Laboratory data

composition, source, unit cell volume [Å³]
"CaCu3Ti4O12 (Im-3, 40 atoms per cell)", measured, 402.2
"CdPd3O4 (Pm-3n, 16 atoms per cell, diffraction)", measured, 189.3